DFT results

Task: estimate the GGA-PBEsol result for Cd2Mg4Se3Te3 [P3m1] (remark: doubtful).
Answer: relative permittivity εr (electronic contribution, averaged over directions) 6.189 and mean long-wavelength refractive index 2.488

Task: estimate the GGA-PBEsol result for Ga2STe2 [Imm2] (at 2 GPa) (remark: doubtful).
Answer: relative permittivity εr (electronic contribution, averaged over directions) 10.30 and mean long-wavelength refractive index 3.209

Q: What does GGA-PBEsol give for LiAgTa2O6 [R3]?
A: The relative permittivity εr (electronic contribution, averaged over directions) is 5.875, the mean long-wavelength refractive index is 2.424 and the birefringence (ne − no) is -0.013.

When CaO (cubic, Fm-3m) at ambient pressure is measured, the refractive index is 1.837 (293 K). When CaO (rocksalt, Fm-3m) at ambient pressure is measured, the electronic permittivity is 3.33.
Q: What does r²SCAN give for B1 quicklime (at 4 GPa)?
A: The relative permittivity εr (electronic contribution, averaged over directions) is 3.538, the mean long-wavelength refractive index is 1.881 and the birefringence (ne − no) is 0.000.

Q: What does DFT-LDA give for Rb2NaIrCl6 [Fm-3m] (remark: doubtful)?
A: The relative permittivity εr (electronic contribution, averaged over directions) is 3.278 and the mean long-wavelength refractive index is 1.811.

Task: estimate the r2SCAN+D3(BJ)-ATM result for Mg2CdTeSe2 [P21].
Answer: relative permittivity εr (electronic contribution, averaged over directions) 5.116 and mean long-wavelength refractive index 2.262

Task: estimate the GGA-PBEsol result for KBaYWO6 [F-43m].
Answer: relative permittivity εr (electronic contribution, averaged over directions) 4.728, mean long-wavelength refractive index 2.175 and birefringence (ne − no) 0.000

Measurements on HgSe (F-43m) find a thermal conductivity of 1 W/(m K) (300 K), a thermal conductivity of 0.01 W/(cm K) (300 K, lattice part) and a refractive index of 3.46 (at 589 nm). Measurements on HgSe (zincblende, F-43m) find an electronic permittivity of 15.9.
Task: estimate the GGA-PBEsol result for cinnabar-type mercury selenide (remark: doubtful).
Answer: relative permittivity εr (electronic contribution, averaged over directions) 13.59, Tr(κL)/3 at 300 K 0.514 W/mK, κL (⊥ c, 300 K) 0.459 W/mK, c-axis lattice thermal conductivity at 300 K 0.625 W/mK, directionally averaged lattice thermal conductivity at 300 K without isotope scattering 0.517 W/mK and mean long-wavelength refractive index 3.686

Task: estimate the r²SCAN result for In2PbCl6 [R3].
Answer: relative permittivity εr (electronic contribution, averaged over directions) 3.670 and mean long-wavelength refractive index 1.916

In the lab, SrO (Fm-3m) shows an electronic permittivity of 3.46 and a refractive index of 1.871 (at 589 nm).
Task: estimate the AM05 result for rock-salt SrO [Fm-3m].
Answer: relative permittivity εr (electronic contribution, averaged over directions) 3.839, mean long-wavelength refractive index 1.959 and birefringence (ne − no) 0.000

Task: estimate the GGA-PBEsol result for NaSr2LaTe4 [P2/m] (remark: doubtful).
Answer: relative permittivity εr (electronic contribution, averaged over directions) 6.988 and mean long-wavelength refractive index 2.643

Q: What does r²SCAN give for BaSrPI [R3m]?
A: The relative permittivity εr (electronic contribution, averaged over directions) is 5.173 and the mean long-wavelength refractive index is 2.275.

Q: What does GGA-PBEsol give for ordered In0.25Al0.75Sb0.25As0.75 [Pmm2] (remark: doubtful)?
A: The relative permittivity εr (electronic contribution, averaged over directions) is 11.90 and the mean long-wavelength refractive index is 3.449.

Task: estimate the GGA-PBEsol result for calcium trisulfide [Aea2] (-1.5% biaxial strain in the (001) plane) (remark: doubtful).
Answer: relative permittivity εr (electronic contribution, averaged over directions) 7.025 and mean long-wavelength refractive index 2.650

Q: What does r²SCAN give for Cs2HfBr4I2 [I4/mmm]?
A: The relative permittivity εr (electronic contribution, averaged over directions) is 3.330, the mean long-wavelength refractive index is 1.825 and the birefringence (ne − no) is 0.060.

Q: What does GGA-PBEsol give for FrRb2Br3 [P-3m1]?
A: The relative permittivity εr (electronic contribution, averaged over directions) is 2.664, the mean long-wavelength refractive index is 1.632 and the birefringence (ne − no) is 0.004.

Task: estimate the r²SCAN result for lithium tetrachlorozincate [P-42m].
Answer: relative permittivity εr (electronic contribution, averaged over directions) 2.582, mean long-wavelength refractive index 1.607 and birefringence (ne − no) 0.011

Task: estimate the r²SCAN result for LiAg2Ga3O6 [C2/m].
Answer: relative permittivity εr (electronic contribution, averaged over directions) 4.581 and mean long-wavelength refractive index 2.140

Task: estimate the GGA-PBEsol result for BeZnSnSiP4 [I-4] (remark: doubtful).
Answer: relative permittivity εr (electronic contribution, averaged over directions) 11.06 and mean long-wavelength refractive index 3.326

Task: estimate the GGA-PBEsol result for LiIBr2 [P63/mmc] (remark: doubtful).
Answer: relative permittivity εr (electronic contribution, averaged over directions) 5.131 and mean long-wavelength refractive index 2.265

Task: estimate the r²SCAN result for ordered Al0.5In0.5F2 [C2/c].
Answer: relative permittivity εr (electronic contribution, averaged over directions) 3.297 and mean long-wavelength refractive index 1.816

Q: What does GGA-PBEsol give for Cd3Zn5S5Se3 [P3m1] (remark: doubtful)?
A: The relative permittivity εr (electronic contribution, averaged over directions) is 6.732 and the mean long-wavelength refractive index is 2.595.

Task: estimate the r2SCAN+D3(BJ) result for Ga2SiSe [I-42d] (+1% biaxial strain in the (100) plane).
Answer: relative permittivity εr (electronic contribution, averaged over directions) 11.13 and mean long-wavelength refractive index 3.336

Q: What does GGA-PBEsol give for KTlCu2Br4 [I222]?
A: The relative permittivity εr (electronic contribution, averaged over directions) is 4.432 and the mean long-wavelength refractive index is 2.105.